Calculated properties

Crystal	Space group	Case	Functional	Remark	Result	observed
P4S5	P1	-	r²SCAN+D4	-	ΔH_f -0.17 eV atom⁻¹	P4S5 (P21): formation enthalpy -72.8 kcal/mol (298 K)
rock-salt ZrN	Fm-3m	-	DFT (PBEsol)	-	average DOS within approximately ±0.2 eV of the Fermi level 0.326 states/eV per atom; average electron speed at the Fermi level 10.38 10⁵ m/s; unscreened plasma energy averaged over polarisation directions 8.935 eV; ρ_0λ averaged over transport directions 6.558 10⁻¹⁶ Ω m²	ZrN (Fm-3m): plasma energy 7.66 eV (film, 295 K, Drude-Lorentz fit to published optical spectra)
LiOsMoO6	R3	-	r2SCAN meta-GGA	-	average volume per atom 11.1 Å³/atom	-
GePbC2	P-4m2	-	PBEsol+D3(BJ)	-	average volume per atom 14.5 Å³/atom	-
CuZnS2	P-4m2	(114) face	r2SCAN meta-GGA	-	surface energy σ 0.55 J/m²	-
PaOF3	R-3c	-	r2SCAN meta-GGA	-	E_hull (compound itself excluded from the hull) -8 meV atom⁻¹	-
B19 MoPt	-	-	DFT (PBE)	doubtful: the average over energy may be far from the value at the Fermi level itself, and can even change the other way	average DOS within approximately ±0.2 eV of the Fermi level 0.758 states/eV per atom	-
NbMoS4	Pm	-	rev-vdW-DF2	-	magnetization M 0.00 Bohr magnetons per atom	-
zinc-blende ZnSe	F-43m	+1% uniaxial strain along [001]	DFT (PBEsol)	-	CBM effective mass 0.09 m_0	unstrained ZnSe (zincblende, F-43m): electron mass 0.14 m_e (300 K)
zinc-blende cadmium sulphide	F-43m	-	DFT (PBEsol)	-	length of lattice vector a 5.835 Å; calculated density 4.831 g/cc; mean NN distance 2.526 Å; shortest Cd nearest-neighbour distance 2.526 Å; longest center-to-vertex distance in the Cd coordination polyhedron 2.526 Å	a = 5.83 Å (cF8), density 4.87 g/cm³ (zincblende, 300 K)
potassium disulfide (K2S2)	Immm	-	r²SCAN+rVV10	-	ΔH_f -1.09 eV atom⁻¹	K2S2 (P-62m): formation enthalpy -432 kJ/mol (powder, 298.15 K, National Bureau of Standards selected value from evaluated thermochemical measurements)
WSiC2	R3m	-	LAK	-	average DOS within approximately ±0.2 eV of the Fermi level 0.380 states/eV per atom; average electron speed at the Fermi level 3.526 10⁵ m/s	-